Compound  Space group  Case  Theory  Remark  Result  experiment
4H-SiC  -  carbon-site molybdenum, site 2b at 1/3 2/3 0.44  r²SCAN with HSE06 band edges  further charges may be stable  luminescence band width at 300 K for capture of a hole by the defect with charge 0 0.35 eV  -
orthorhombic FeB₄  -  -  DFT (r2SCAN)  -  thermal pressure coefficient along the a axis at 300 K 6.1 MPa/K; compressive thermal stress along b per unit temperature rise in a fixed cell at 300 K 4.8 MPa/K; thermal pressure slope ∂Pth/∂T along c at 300 K 3.4 MPa/K  -
C13H12O2  P-1  -  hybrid DFT (HSE06)  -  calculated smallest valence-to-conduction band separation at the same k-point 2.61 eV; calculated band gap with SOC 2.61 eV  -
OsFeRbO₆  P312  -  r²SCAN+U  -  first-neighbor distance r(Os–O) 1.85 angstrom; first-neighbor distance r(Fe–O) 2.00 angstrom; first-neighbor distance r(Rb–O) 2.90 angstrom  -
chalcopyrite GaInP₂  -  vacant indium site  r²SCAN with HSE06 band edges  -  number of unpaired electrons (q = +3) 0.00; number of unpaired electrons (q = +1) 0.00; number of unpaired electrons (q = -1) 0.00; number of unpaired electrons (q = -2) 1; number of unpaired electrons (q = -3) 0.00  -
NiCa₄O₆  R3̄c  oxygen-site fluorine  r²SCAN with HSE06 band edges  further charges may be stable  number of unpaired electrons (q = +1) 0.00; number of unpaired electrons (q = 0) 1  -
IrRhMg₄Ge₂  P6̄m2  -  DFT (r2SCAN)  -  Rh-site Vzz -2.33 ×10²¹ V/m²; quadrupole asymmetry parameter for rhodium 0.00  -
AuCu₂Pd₅  I4/mmm  -  DFT (r2SCAN)  -  Pd 4d partial density of states at the Fermi level per eV per Pd atom 0.97; Cu 3d partial density of states at the Fermi level per eV per Cu atom 0.14; Au 5d partial density of states at the Fermi level per eV per Au atom 0.30  -
La₂BaO₄  Cmcm  -  DFT (r2SCAN)  without LO-TO splitting  maximum zone-center phonon frequency (no LO-TO splitting) 516 cm⁻¹  -
Sr2LuBiO6  R-3  W substituting for Bi, 1 in 4  DFT (r2SCAN)  doubtful: two programs disagree under PBEsol  substitution energy E_sub -5.00 eV  -
majindeite (Mo₃Mg₂O₈)  -  -  r²SCAN and r²SCAN+U  signs depend on the cell's orientation  lattice contribution to the linear electro-optic coefficient r33 1.04 pm/V; lattice contribution to the linear electro-optic coefficient r51 -1.54 pm/V; lattice contribution to the linear electro-optic coefficient r13 -2.14 pm/V  -
PtCa₂N₂  I4/mmm  at 300 K  DFT (r2SCAN)  -  a-axis κph within one 100 nm crystallite 5.1 W/(m K); lattice thermal conductivity along the b axis within a single 100 nm grain 5.1 W/(m K); lattice thermal conductivity along the c axis within a single 100 nm grain 6.4 W/(m K)  -
Eu₂GeSe₄  P2₁/m  -  r²SCAN+rVV10 shifted to the HSE06 gap  -  calculated blueshift of the absorption onset from the bandgap 0.12 eV; energy at which direct absorption first reaches 10 per micrometre 1.74 eV; linear absorption coefficient (direct transitions, 589 nm) 28 per μm; ideal solar conversion efficiency of a 0.5 micron thick PV cell without phonon-assisted absorption 27.5 %  -
NbTaLi₂O₆  R3  lithium-site manganese, site 3a at 0 0 0, in the growth that favours it most  r²SCAN with HSE06 band edges  further charges may be stable  charge-state +4 formation energy (EF at the VB maximum) -10.03 eV; charge-state +3 formation energy (EF at the VB maximum) -9.42 eV; charge-state +2 formation energy (EF at the VB maximum) -6.72 eV; charge-state +1 formation energy (EF at the VB maximum) -3.82 eV  -
SnBeAg₂S₄  I4̄  -  DFT (r2SCAN)  -  constant-volume specific heat capacity at 298 K 0.374 kJ/(kg K)  -
AlIr₂Mn₂Ti₂Si  P4̄m2  -  DFT (r2SCAN)  -  average Bader volume of Ti 8.7 Å³; average Bader volume of Mn 12.6 Å³; average Bader volume of Ir 22.8 Å³; average Bader volume of Al 5.3 Å³; average Bader volume of Si 11.8 Å³  -
PrB₆(111) on a MoSe₂(0001) substrate  -  -  r²SCAN+rVV10  -  shortest distance across the interface 2.97 angstrom; interface dipole potential step ΔV -0.10 eV  -
MgLaSi₂  I4₁/amd  -  r²SCAN+rVV10  -  net spin moment 0.00 μB/atom  -
half-Heusler HfRhSb  F-43m  -  DFT (r2SCAN)  -  average Bader volume of Hf 14.7 Å³; average Bader volume of Rh 21.6 Å³; average Bader volume of Sb 25.1 Å³  -
SnGaPt₄  P4/mmm  -  DFT (r2SCAN)  -  absorptive part of the interband relative permittivity at 3 eV 9.4; absorptive part of the interband relative permittivity at 5 eV 6.6  -
WZn₂MgN₄  I4̄2m  electron carriers  HSE06+SOC  -  peak relaxation-time-normalized power factor at 300 K with S at least 100 μV K⁻¹ in absolute value 4.0 ×10¹⁰ W/(m K² s); peak relaxation-time-normalized power factor at 600 K with S at least 100 μV K⁻¹ in absolute value 17 ×10¹⁰ W/(m K² s)  -
La₄GeP₂  Cmcm  -  r²SCAN+rVV10  -  cohesion energy 5.35 eV/atom; crystallographic density Dx 5.47 g/cm3  -
Sr2SeTe  R3m  -  GLLB-SC  -  calculated energy gap 3.73 eV  -
rhombohedral GaLaO₃  -  electron carriers  HSE06+SOC  -  Seebeck coefficient (1e+18 cm⁻³ doping, 600 K) -486 μV K⁻¹; Seebeck coefficient (1e+19 cm⁻³ doping, 600 K) -291 μV K⁻¹; Seebeck coefficient (1e+20 cm⁻³ doping, 600 K) -119 μV K⁻¹  -
In3As2Sb  P-3m1  +2.4% uniaxial strain along [0001]  WC  -  electronic density of states near the Fermi level (within about 0.2 eV) 0.487 states/eV per atom  -
montebrasite (LiAlPO₅H)  -  holes in the valence band  HSE06+SOC  -  Seebeck coefficient (1e+18 cm⁻³ doping, 600 K) 794 μV K⁻¹; Seebeck coefficient (1e+19 cm⁻³ doping, 600 K) 596 μV K⁻¹; Seebeck coefficient (1e+20 cm⁻³ doping, 600 K) 398 μV K⁻¹; Seebeck coefficient (1e+21 cm⁻³ doping, 600 K) 200 μV K⁻¹  -
Mn₆DyGe₆  P6/mmm  -  DFT (r2SCAN)  4f moments left out  maximum local magnetic moment 2.45 μB; saturation magnetization 0.00 T; spin polarization ratio at the Fermi energy (absolute value) 0.00 %; energy of the lowest non-ferromagnetic order relative to the ferromagnetic state -18 meV per magnetic atom  ordered moment = 9 μB (for Dy, 2 K, neutron diffraction)
HfMgNa₂Se₄  P2/m  -  DFT (r2SCAN)  -  distance to the convex hull 10 meV/atom; cohesion energy 4.05 eV/atom; crystallographic density Dx 5.13 g/cm3; ΔHf (incl. SOC) -1.508 eV/atom  -
RhMn₃V₄  P4/mmm  -  DFT (r2SCAN)  may be wrong, to judge by measurements  Curie transition temperature 2360 K; mean-field transition temperature TMF 3100 K; asymptotic Curie temperature -4620 K; total magnon bandwidth W_mag 790 meV  -
Pr2SiO4(CN2)  P-1  -  DFT (r2SCAN)  -  bulk modulus divided by modulus of rigidity 2.12; speed of longitudinal sound waves 5.70 km/s; transverse wave speed cT 3.07 km/s; mean acoustic wave velocity 3.43 km/s; Debye temperature 427 K; minimum lattice thermal conductivity κ_min 1.2 W/(m K)  -
Ni₁₄FeAs  P4/mmm  -  DFT (r2SCAN)  -  plasma frequency 3.99 eV; Fermi-surface rms average of vF 2.31 ×10⁵ m/s; ρ0 × λ 10.4 ×10⁻¹⁶ Ω m²; smallest intraband plasma frequency 3.98 eV; maximum plasma frequency 4.00 eV; ρλ product along the best axis 10.2 ×10⁻¹⁶ Ω m²  -
InHf₂N  R3m  -  DFT (r2SCAN)  -  incompressibility 154 GPa  -